Computed values

revPBE+D3 run on KAl3(SO4)2(OH)6 [R-3m] finished: lattice parameter along the a axis = 7.028 Å, c lattice constant = 17.173 Å [experimental value: a = 6.982, c = 17.32 Å (alunite)]
r2SCAN run on fluorite-type CoSi2, Sb-on-Co substitution (Sb_Co), site fraction 1/8 finished: lattice parameter along the a axis = 5.440 Å, mean distance between the dopant and its 8 nearest neighbours = 2.653 Å, change in average atomic volume = 7.247 %
B3LYP run on TbPO4 [I41/amd] finished: lattice parameter along the a axis = 6.987 Å, c lattice constant = 6.090 Å [experimental value: a = 6.942, c = 6.064 Å (diffraction)]
vdW-DF-cx run on hcp Sc [P63/mmc] finished: lattice parameter along the a axis = 3.282 Å, c lattice constant = 5.085 Å [experimental value: a = 3.308, c = 5.268 Å (alpha, hcp, 298 K)]